First-principles data

When beta-strontium cyanamide ((0001) in-plane biaxial strain of -1.6%) is calculated with PET-OMAD-S (machine-learned potential), the orientation-averaged phonon thermal conductivity at room temperature is 10.28 W/m-K, the κ_L (⊥ c, 300 K) is 10.02 W/m-K, the c-axis lattice thermal conductivity at room temperature is 10.79 W/m-K and the κ_l,avg (300 K, no isotope scattering) is 10.32 W/m-K.

When calcium metasilicate [#167] is calculated with PET-OMat-S (machine-learned potential), the orientation-averaged phonon thermal conductivity at room temperature is 5.719 W/m-K, the κ_L (⊥ c, 300 K) is 5.965 W/m-K, the c-axis lattice thermal conductivity at room temperature is 5.226 W/m-K and the κ_l,avg (300 K, no isotope scattering) is 5.745 W/m-K. When CaSiO3 (wollastonite, P-1) is measured, the thermal conductivity is 4.03 W/(m K) (polycrystal, 298 K, average over crystal orientations) and the thermal conductivity is 4.04 W/(m K) (298 K).

When MgBeSe2 [P3m1] is calculated with PET-MAD-S 1.6 (machine-learned potential), the orientation-averaged phonon thermal conductivity at room temperature is 17.08 W/m-K, the κ_L (⊥ c, 300 K) is 18.13 W/m-K, the c-axis lattice thermal conductivity at room temperature is 14.99 W/m-K and the κ_l,avg (300 K, no isotope scattering) is 18.49 W/m-K.

When B1 strontium telluride is calculated with PET-OMat-S (machine-learned potential), the orientation-averaged phonon thermal conductivity at room temperature is 7.892 W/m-K and the κ_l,avg (300 K, no isotope scattering) is 8.135 W/m-K.

When CaF2 [Fm-3m] (-3% biaxial strain in the (001) plane) is calculated with PET-MAD-S 1.6 (machine-learned potential), the orientation-averaged phonon thermal conductivity at room temperature is 12.56 W/m-K, the κ_L (⊥ c, 300 K) is 12.17 W/m-K, the c-axis lattice thermal conductivity at room temperature is 13.34 W/m-K and the κ_l,avg (300 K, no isotope scattering) is 12.64 W/m-K. In experiments on unstrained CaF2 (cubic, Fm-3m), the thermal conductivity is 10 W/(m K). In experiments on unstrained CaF2 (fluorite, Fm-3m), the thermal conductivity is 9.7 W/(m K) (300 K) and the thermal conductivity is 9.71 W/(m K).

When gallium phosphide (under 1.5 GPa pressure) is calculated with DFT-PBEsol, the orientation-averaged phonon thermal conductivity at room temperature is 111.2 W/m-K and the κ_l,avg (300 K, no isotope scattering) is 125.8 W/m-K. When GaP (cubic, F-43m) at ambient pressure is measured, the thermal conductivity is 0.77 W/(cm K) (300 K).

When rock-salt calcium sulfide is calculated with DFT-PBEsol, the orientation-averaged phonon thermal conductivity at room temperature is 27.49 W/m-K and the κ_l,avg (300 K, no isotope scattering) is 29.55 W/m-K.

When B₈PN₇ [#156] is calculated with PET-OMAD-S (machine-learned potential), the orientation-averaged phonon thermal conductivity at room temperature is 180.2 W/m-K, the κ_L (⊥ c, 300 K) is 170.9 W/m-K, the c-axis lattice thermal conductivity at room temperature is 198.7 W/m-K and the κ_l,avg (300 K, no isotope scattering) is 210.2 W/m-K.

We ran PET-MAD-S 1.6+D3(BJ) (machine-learned potential) on Al3PSb2 [I-4m2] (+1.12% shear strain between [001] and [100]) and found that its orientation-averaged phonon thermal conductivity at room temperature is 28.41 W/m-K, its κ_L (⊥ c, 300 K) is 31.51 W/m-K and its κ_l,avg (300 K, no isotope scattering) is 28.93 W/m-K.

We ran DFT-PBEsol on zinc oxide [#216] and found that its orientation-averaged phonon thermal conductivity at room temperature is 51.17 W/m-K and its κ_l,avg (300 K, no isotope scattering) is 57.48 W/m-K. In experiments on ZnO (P63mc), the thermal conductivity is 60 W/(m K) (ceramic, 298 K, 0.5% porosity).

We ran PET-OMat-S+D3(BJ) (machine-learned potential) on Rb2PtSe2 [Immm] and found that its orientation-averaged phonon thermal conductivity at room temperature is 2.225 W/m-K and its κ_l,avg (300 K, no isotope scattering) is 2.250 W/m-K.

We ran PET-OMat-S+D3(BJ) (machine-learned potential) on zinc-blende GaAs [F-43m] (+2.25% shear strain between [110] and [001]) and found that its orientation-averaged phonon thermal conductivity at room temperature is 35.38 W/m-K and its κ_l,avg (300 K, no isotope scattering) is 36.10 W/m-K. As measured, unstrained GaAs (F-43m) has a thermal conductivity of 45 W/(m K) (300 K).